Calculated properties

Compound; Symmetry; Theory; Result; experimental value
Ca(N3)2 (calcium azide); Fddd; hybrid DFT (HSE06); "high-frequency relative permittivity 2.94; refraction index 1.72; linear birefringence 0.381; sub-bandgap reflectance 0.069; optical polarizability 8.64 Å³ per formula unit"; -
Zr3O3N2; Cm; hybrid DFT (HSE06); "high-frequency relative permittivity 5.01; refraction index 2.24; linear birefringence 0.067; sub-bandgap reflectance 0.146; optical polarizability 15.7 Å³ per formula unit"; -
C12H10Cl2HgN2O4; P-1; hybrid DFT (HSE06); "high-frequency relative permittivity 3.00; refraction index 1.73; linear birefringence 0.304; sub-bandgap reflectance 0.072; optical polarizability 32.1 Å³ per formula unit"; -
Be(H2PO2)2; P41212; r2SCAN and r2SCAN+rVV10; "high-frequency relative permittivity 2.46; lattice contribution to the static dielectric constant 1.60; refraction index 1.57; linear birefringence 0.018; sub-bandgap reflectance 0.049; optical polarizability 9.29 Å³ per formula unit"; -
Bi2Ge3O9; P63/m; hybrid DFT (HSE06); "high-frequency relative permittivity 3.57; refraction index 1.89; linear birefringence 0.037; sub-bandgap reflectance 0.095; optical polarizability 23.1 Å³ per formula unit"; -
Sc2GeO5; C2/c; DFT (r2SCAN); "high-frequency relative permittivity 3.67; lattice contribution to the static dielectric constant 7.60; refraction index 1.92; linear birefringence 0.020; sub-bandgap reflectance 0.099; optical polarizability 11.4 Å³ per formula unit"; -
Te2SO7; Pmn21; r2SCAN and r2SCAN+rVV10; "high-frequency relative permittivity 4.10; lattice contribution to the static dielectric constant 14.1; refraction index 2.03; linear birefringence 0.074; sub-bandgap reflectance 0.115; optical polarizability 16.6 Å³ per formula unit"; -
Ag3VSeS3; R3m; hybrid DFT (HSE06); "high-frequency relative permittivity 5.04; refraction index 2.24; linear birefringence 0.036; sub-bandgap reflectance 0.147; optical polarizability 28.9 Å³ per formula unit"; -
Al2Sn2S5; Pna21; DFT (r2SCAN); "high-frequency relative permittivity 6.81; lattice contribution to the static dielectric constant 12.9; refraction index 2.61; linear birefringence 0.155; sub-bandgap reflectance 0.199; optical polarizability 34.3 Å³ per formula unit"; -
MgHgO2; C2/c; hybrid DFT (HSE06); "high-frequency relative permittivity 4.53; refraction index 2.13; linear birefringence 0.270; sub-bandgap reflectance 0.130; optical polarizability 6.72 Å³ per formula unit"; -
CaIn2As2O7; R32; hybrid DFT (HSE06); "high-frequency relative permittivity 3.10; refraction index 1.76; linear birefringence 0.108; sub-bandgap reflectance 0.076; optical polarizability 20.6 Å³ per formula unit"; -
BaSb2B2O7; R32; hybrid DFT (HSE06); "high-frequency relative permittivity 3.79; refraction index 1.95; linear birefringence 0.245; sub-bandgap reflectance 0.103; optical polarizability 19.1 Å³ per formula unit"; -
YCrTeO6; P-31c; hybrid DFT (HSE06); "high-frequency relative permittivity 3.79; refraction index 1.95; linear birefringence 0.154; sub-bandgap reflectance 0.103; optical polarizability 12.7 Å³ per formula unit"; -
MnAs4S7; C2/m; hybrid DFT (HSE06); "high-frequency relative permittivity 14.2; refraction index 3.77; linear birefringence 1.806; sub-bandgap reflectance 0.337; optical polarizability 48.7 Å³ per formula unit"; -
pyrochlore terbium titanate; -; hybrid DFT (HSE06); "high-frequency relative permittivity 4.91; refraction index 2.22; linear birefringence 0.000; sub-bandgap reflectance 0.143; optical polarizability 17.5 Å³ per formula unit"; -
3R-molybdenum disulfide; -; hybrid DFT (HSE06); "high-frequency relative permittivity 11.4; refraction index 3.38; linear birefringence 1.441; sub-bandgap reflectance 0.296; optical polarizability 10.0 Å³ per formula unit"; "refractive index 4.6 (3-layer polytype, at 760 nm, in the basal plane, s-SNOM imaging of waveguide modes); MoS2 (2H, P63/mmc): electronic permittivity 6.25 (along c, infrared reflectivity); MoS2 (P63/mmc): size of the birefringence 2.3 (single crystal)"